r2SCAN meta-GGA predicts that Cu₂NiInS₄ (copper nickel indium sulfide) (#121) has a Ni–S nearest-neighbor distance of 2.22 angstrom, a Cu–S nearest-neighbor distance of 2.28 angstrom and an In–S nearest-neighbor distance of 2.49 angstrom.
HSEsol predicts that parawollastonite-type CdSiO₃ (uniaxial [010] strain of +1%) has a computed band gap of 4.29 eV. Experimentally, unstrained CdSiO3 (P21/c) has a band gap of 5.1 eV (powder, 10 K, synchrotron UV-VUV luminescence excitation edge).
r2SCAN meta-GGA predicts that PrVGe₃ (praseodymium vanadium germanide) (#194) has a ρλ figure of merit along the worst transport axis of 196 ×10⁻¹⁶ Ω m².
r2SCAN meta-GGA predicts that Mg₂VNi₃Sb₃ (magnesium vanadium nickel antimonide) (#9) has a V-site Vzz of -1.14 ×10²¹ V/m², an asymmetry parameter η of the V EFG tensor of 0.40, a size of the V NMR quadrupolar coupling CQ of 1.43 MHz and a highest V NQR frequency of 0.301 MHz.
a dielectric-dependent hybrid + spin-orbit coupling predicts that the LaScO₃–SrHfO₃ heterointerface on PbSnO₃(001) has a ΔEv (LaScO₃ relative to SrHfO₃) of 0.498 eV, a computed energy gap of LaScO₃ of 6.150 eV and a computed energy gap of SrHfO₃ of 6.425 eV.
r2SCAN meta-GGA predicts that Zr3Cu4Al2 (C2/m) has a hyperbolic bandwidth of 0.00 eV and a ⟨ε2^inter⟩ (800–2500 nm) of 42.
DFT (PBEsol) predicts that Hf₂Mo intermetallic (#164) has a near-Fermi-level density of states (DOS, window half-width ≈ 0.2 eV) of 1.184 states/eV per atom, a G_Hill of 39.43 GPa, a VRH Young's modulus of 108.6 GPa, a C11 of 202.0 GPa, a C12 of 143.6 GPa and a C13 of 102.1 GPa.
r2SCAN meta-GGA gives a N(O) center (site 1 of 3) in SrAl₂O₄ (strontium aluminum oxide) (#40) (doped with 3.12% nitrogen) a computed highest occupied to lowest unoccupied eigenvalue gap of 1.379 eV.